Calculated properties

Formula & Space group & System & Theory & Remark & Result & experiment \\
\hline
2L-MgAl₂S₄ & - & - & r2SCAN+rVV10 & this method failed a lab check: work of separation & interfacial work of separation 0.24 J/m^2 & - \\
In₄Ba₅Te₄S₇ & No. 44 & - & AM05 & - & calculated energy gap 1.27 eV & band gap = 2.13 eV (optical absorption edge) \\
TiMoC₂ (titanium molybdenum carbide) & No. 166 & (10-11)-oriented surface, terminated by half a layer of C, with Mo beneath & r2SCAN meta-GGA & - & WF 4.97 eV & - \\
intermetallic Y₂Mg₃Cu₉ & No. 21 & - & r2SCAN meta-GGA & - & volume per atom 15.6 Å3/atom & - \\
CaHgI₄ (calcium mercury iodide) & No. 10 & - & r2SCAN+rVV10 & - & energy above the convex hull 35 meV atom⁻¹; cohesion energy 2.52 eV atom⁻¹; volumetric mass density 5.43 g/cc; formation energy per atom including spin-orbit coupling -1.042 eV atom⁻¹ & - \\
intermetallic Zn₄Pd₂GaAl & No. 187 & - & DFT (PBEsol) & - & density of states N(E) averaged over approximately EF ± 0.2 eV 0.229 states/eV per atom & - \\
ZrTi2Sb3 & Pmc21 & - & r2SCAN meta-GGA & - & volume per atom 22.7 Å3/atom & - \\
FeB (iron boride) & No. 62 & lattice parameters set to VB values & r2SCAN meta-GGA & - & avg. NN distance rNN 1.989 Å; average nearest-neighbor distance at the 7-coordinate Fe site 2.244 Å & - \\
intermetallic La₈CoRh₂Au & No. 10 & - & r2SCAN meta-GGA & - & lanthanum 5d density of states at the Fermi energy per eV per lanthanum atom 0.83; lanthanum 4f density of states at the Fermi energy per eV per lanthanum atom 0.078; cobalt 3d density of states at the Fermi energy per eV per cobalt atom 0.30; rhodium 4d density of states at the Fermi energy per eV per rhodium atom 0.14; gold 5d density of states at the Fermi energy per eV per gold atom 0.056 & - \\
Mg₂Na₃SbS₆ & No. 12 & - & r2SCAN meta-GGA & - & volume per atom 20.1 Å3/atom & - \\
intermetallic Ru₂HfIn & No. 225 & - & r2SCAN meta-GGA & - & number of electrons in occupied 4d states per Ru atom 7.5; EF-referenced center of mass of the occupied Ru 4d partial DOS -1.72 eV; number of electrons in occupied 5d states per Hf atom 2.8; EF-referenced center of mass of the occupied Hf 5d partial DOS -2.27 eV; number of electrons in occupied 5s states per In atom 1.0; EF-referenced center of mass of the occupied In 5s partial DOS -6.20 eV & - \\
Rb₂PaIr₃O₁₂ (rubidium protactinium iridium oxide) & No. 166 & - & HSE06 hybrid DFT & - & calculated minimum direct energy gap 0.73 eV & - \\